Laboratory data

compound & method & volume of the conventional unit cell [Å³] \\
\hline
V2N (β, hexagonal ε-Fe2N type, P-31m, 9 atoms per cell, at nitrogen-rich phase boundary) & experiment & 95 \\
Rb2Se (Fm-3m, 12 atoms per cell, quoted from the D'Ans-Lax handbook) & experiment & 514 \\
Sr2La(FeO3)3 (alloy, P-3c1, Z = 2, 80 K, synchrotron powder XRD) & experiment & 348 \\
Sr2AlCO3F5 (P21/c, 48 atoms per cell, diffraction) & experiment & 617 \\
SiO2 (β-tridymite, P63/mmc, 12 atoms per cell, 733 K) & experiment & 183 \\
Li6FeCl8 (Fm-3m, Z = 4, powder, X-ray diffraction) & experiment & 1090 \\
BaVS3 (Cmc21, 20 atoms per cell, diffraction) & experiment & 435 \\
Gd3Sc2Ga3O12 (garnet, Ia-3d, 160 atoms per cell) & experiment & 1970 \\
TiCr2 (α, C15, MgCu2 type, Fd-3m, 24 atoms per cell, Ti-rich side of homogeneity range) & experiment & 335 \\
C15H15Cl5Cu5N3S3 (Cm, 92 atoms per cell, 298 K, diffraction) & experiment & 1170 \\
W (β (A15), Pm-3n, 8 atoms per cell, unstable phase) & experiment & 128 \\
GaSb (F-43m, 8 atoms per cell, 300 K) & experiment & 226 \\
Fe3Mo3C (Fd-3m, 112 atoms per cell, powder X-ray diffraction) & experiment & 1370 \\
GaMo4Se8 (lacunar spinel, F-43m, Z = 4, powder XRD Rietveld refinement) & experiment & 1050 \\
PuFe2 (Cu2Mg type, Fd-3m, 24 atoms per cell, Pu-rich) & experiment & 372 \\
Pu2Ni17 (P63/mmc, Z = 2, diffraction) & experiment & 477 \\
Si3Os2 (Pbcn, Z = 8, diffraction) & experiment & 550 \\
GaSb (sphalerite, F-43m, Z = 4, 298 K) & experiment & 226 \\
GeCl4 (P21/c, Z = 4, 193 K, diffraction) & experiment & 595 \\
Ag2F (P-3m1, Z = 1, diffraction) & experiment & 44 \\
C4HBr2O2 (C2/m, 36 atoms per cell, 293 K, diffraction) & experiment & 579 \\
BaCu2Si2O7 (Pnma, 48 atoms per cell, diffraction) & experiment & 623 \\
EuRh2Si2 (I4/mmm, 10 atoms per cell, 10 K, synchrotron powder diffraction) & experiment & 170 \\
PrMnO3 (Pnma, Z = 4, diffraction) & experiment & 243 \\